formula & space group & system & method & result & measured \\
\hline
sodium indate (NaInO₂) & R3̄m & - & GGA-PBEsol & lowest optical phonon at the zone centre (negative if imaginary) -113.8 cm⁻¹ & - \\
Ni₂YSi₂ & I4/mmm & - & GGA-PBEsol & density of states within about 0.2 eV of the Fermi level 0.616 states/eV per atom; Drude plasma energy (mean over directions) 5.021 eV; Drude plasma energy (in the basal plane) 4.512 eV; Drude plasma energy (along c) 5.910 eV; resistivity times mean free path, ρλ (mean over directions) 9.760 10⁻¹⁶ Ω m²; resistivity times mean free path, ρλ (in the basal plane) 11.31 10⁻¹⁶ Ω m² & - \\
beta-lithium aluminum hydride & - & - & HSE & calculated least direct gap 5.08 eV & - \\
PbHgF₄ & P4/mmm & - & GGA-PBEsol & calculated band gap 1.7 eV & - \\
Al₃Cr₈B₆ & Cmmm & - & a learned potential, quasi-harmonic to first order, on a structure that the potential relaxed and DFT didn't & mean linear thermal expansion at 300 K by a learned potential 7.4 10⁻⁶/K; mean linear thermal expansion from 300 to 1000 K by a learned potential 8.9 10⁻⁶/K; mean Grüneisen parameter at 300 K by a learned potential 1.38; thermal pressure coefficient at 300 K by a learned potential 4.19 MPa/K; thermal expansion along a at 300 K by a learned potential 6.2 10⁻⁶/K; thermal expansion along b at 300 K by a learned potential 8.2 10⁻⁶/K & - \\
PdWSi & F4̄3m & - & GGA-PBEsol & density of states within about 0.2 eV of the Fermi level 1.669 states/eV per atom; mean Fermi velocity 2.339 10⁵ m/s & - \\
tetragonal strontium carbide & I4/mmm & -1% [110] uniaxial strain & r²SCAN & volume 19 Å³/atom & unstrained SrC2 (I4/mmm): volume 19.09 Å³/atom (diffraction) \\
CrMn₂Ge₂N₅ & P2₁ & - & r²SCAN+rVV10 & energy of formation -0.4 eV/atom & - \\
GaAl2NP2 & P3m1 & - & PET-MAD-S 1.6+D3(BJ) (machine-learned potential) & energy of formation -0.6 eV/atom & - \\
kappa-alumina & - & - & GGA-PBEsol & static permittivity 12 & Al2O3 (α, R-3c): static permittivity 10 (ceramic) \\
TaNbN2 & C2 & - & GGA-PBEsol & density of states within about 0.4 eV of the Fermi level 0.131 states/eV per atom & - \\
Nb₂TlKO₆ & R3m & - & HSE & calculated band gap 2.3 eV & - \\
RbGeBr3 & P21 & - & r²SCAN+rVV10 & net moment 0.0 μB/atom & - \\
LiPN2 & I-42d & at 20 GPa & GGA-PBEsol & lattice constant a 4.349 Å; lattice constant c 7.016 Å; density 3.299 g/cm³; mean distance to the nearest neighbour 1.700 Å; shortest distance from P to its first shell of neighbours 1.616 Å; longest distance from P to its first shell of neighbours 1.616 Å & LiPN2 (I-42d) at ambient pressure: a = 4.575, c = 7.118 Å \\
YCl₂F & P6₃/mmc & - & rev-vdW-DF2 & volume 21 Å³/atom & - \\
Be4IBrF6 & Cm & - & r²SCAN & net moment 0.0 μB/atom & - \\